DFT results

According to r2SCAN+rVV10, Pm2TeS2 (P-3m1) has a volume per atom of 28.2 Å³ per atom.
According to r2SCAN+rVV10, NiTiTe4 (P4/nbm) has a volume per atom of 26.1 Å³ per atom.
According to r2SCAN+D3(BJ)-ATM, barium zinc oxysulfide (P3m1) has a volume per atom of 21.2 Å³ per atom. Experiment gives BaZnOS (Cmcm) a volume of 19.47 Å³/atom (240 K, diffraction).
At the HSEsol level, YCuO3 (R-3c) shows a volume per atom of 10.3 Å³ per atom.
At the SevenNet-l3i5 (machine-learned potential) level, TiCu2Ga (P63/mmc) shows a volume per atom of 14.2 Å³ per atom.
At the r2SCAN+rVV10 level, TlHg2AlBr4 (P1) shows a volume per atom of 32.1 Å³ per atom.
According to PET-MAD-S 1.6 (machine-learned potential), thallium hexafluorophosphate (R-3) has a volume per atom of 14.4 Å³ per atom. Measurements on TlPF6 (Pa-3) find a volume of 15.64 Å³/atom (diffraction).
At the DFT (r2SCAN) level, BaAcS2 (R-3m) shows a volume per atom of 30.4 Å³ per atom.
According to OFR2, CaAlLaGa (F-43m) has a volume per atom of 25.4 Å³ per atom.
At the PET-OMat-S (machine-learned potential) level, LaNiAs (P63/mmc) shows a volume per atom of 20.6 Å³ per atom.
At the DFT (r2SCAN) level, YWN2 (Pnma) shows a volume per atom of 12.0 Å³ per atom.
According to DFT (r2SCAN), La2CoRu2Ni (C2/m) has a volume per atom of 17.8 Å³ per atom.
According to r2SCAN+D3(BJ), Al2S2IBr (P1) has a volume per atom of 28.4 Å³ per atom.
According to DFT-PBEsol, Cr2Hf2C3 (R3m) (+2% biaxial strain parallel to (10-10)) has a volume per atom of 11.5 Å³ per atom.
According to DFT (r2SCAN), HgHfN2 (P3m1) has a volume per atom of 14.0 Å³ per atom.
According to AM05, NiAs-type NbS (P63/mmc) has a volume per atom of 15.2 Å³ per atom. In experiments on it, the volume is 15.42 Å³/atom (diffraction).